[r²SCAN] Sn6Co4Ca (I-42m, No. 121): field gradient Vzz (Ca) = 3.02 ×10²¹ V/m², field gradient's asymmetry (Ca) = 0.00, quadrupole coupling size (Ca) = 2.98 MHz, highest NQR line (Ca) = 0.639 MHz, field gradient Vzz (Co) = -3.03 ×10²¹ V/m², field gradient's asymmetry (Co) = 0.27
[r2SCAN with HSE06 band edges] amorphous Al2O3 with a largely disordered LaMg overlayer, with 4.5 interfacial O atoms per nm² (remark: a learned potential made the glass; doubtful): hole barrier = 5.424 eV
[optB88-vdW] AuPtNb (Cmcm, No. 63), (001) slab, 11.6 Å film: work function = 4.77 eV
[r²SCAN] La2NHTe (I-4m2), at 300 K: median speed (heat carriers along the worst direction) = 1.5 km/s, median lifetime (heat carriers along the worst direction) = 16 ps
[r2SCAN+U+rVV10] CoK3Cl5 (I4/mcm, No. 140): electrons per atom (filled shells, K 3p) = 6.0, band centre from the valence band top (filled shells, K 3p) = -11.72 eV, electrons per atom (filled shells, Co 3d) = 7.2, band centre from the valence band top (filled shells, Co 3d) = -2.97 eV, electrons per atom (filled shells, Cl 3p) = 5.7, band centre from the valence band top (filled shells, Cl 3p) = -1.59 eV
[r2SCAN + spin-orbit coupling] La5B4N9 (Pbcm, No. 57), hole carriers: highest power factor over relaxation time (300 K) = 4.6 ×10¹⁰ W/(m K² s), highest power factor over relaxation time (600 K) = 8.0 ×10¹⁰ W/(m K² s), highest power factor over relaxation time (900 K) = 8.7 ×10¹⁰ W/(m K² s)
[r2SCAN+rVV10] NpTl2Li2Te4 (C2/m, No. 12): volume = 30.7 Å³/atom
[r2SCAN+rVV10] BiSnNb2S4 (P3m1): density = 6.24 g/cm³, energy above competing phases = 87 meV/atom, cohesive energy = 4.90 eV/atom, states at Fermi level = 0.36 per eV per atom
[r²SCAN] Ag5Mg (P-62m, No. 189): elastic constant (C11) = 138 GPa, elastic constant (C12) = 83.4 GPa, elastic constant (C13) = 58.9 GPa, elastic constant (C33) = 156 GPa, elastic constant (C44) = 23.0 GPa
[r²SCAN] Pt3NbCa2Ge4 (P-4m2, No. 115): resistivity times mean free path along worst axis = 128 ×10⁻¹⁶ Ω m²
[GGA-PBEsol] PuS (P63/mmc), started as wurtzite: density = 8.912 g/cm³, mean distance to the nearest neighbour = 2.691 Å, lattice constant a = 4.660 Å, lattice constant c = 5.471 Å, shortest distance from Pu to another atom = 2.691 Å; vs measured: PuS (face-centered cubic, Fm-3m): density 10.6 g/cm³
[r2SCAN+D3(BJ)] C12H10Cl2HgN2O4 (P-1, No. 2): volume = 11.0 Å³/atom; vs measured: volume 11.63 Å³/atom (298 K, diffraction)
[r²SCAN] Cu4Li2S3 (C2/m, No. 12): energy above hull = 29 meV/atom, cohesive energy = 3.69 eV/atom, density = 4.40 g/cm³
[PET-OMat-S (machine-learned potential)] Co3NiGe3Si (R3, No. 146): shear modulus (Hill average) = 73.08 GPa, Young's modulus (Hill average) = 190.7 GPa, elastic constant C11 = 269.6 GPa, elastic constant C12 = 112.3 GPa, elastic constant C13 = 103.8 GPa, elastic constant C33 = 287.2 GPa
[r²SCAN] AlxTb1−xB2 (x = 0.25) (P6/mmm, No. 191), randomly mixed alloy: mean nearest neighbour distances (Al–B) = 2.78 Å, mean nearest neighbour distances (Tb–B) = 2.71 Å
[r²SCAN] Ti2MoZn (P4/mmm): unscreened plasma energy of free electrons = 4.55 eV, least unscreened plasma energy over polarisations = 4.00 eV, lowest plasmon = 15.52 eV, sunlight absorbed by an opaque piece = 39 %, daylight through a 10 nm film = 14 %, width of hyperbolic range = 0.00 eV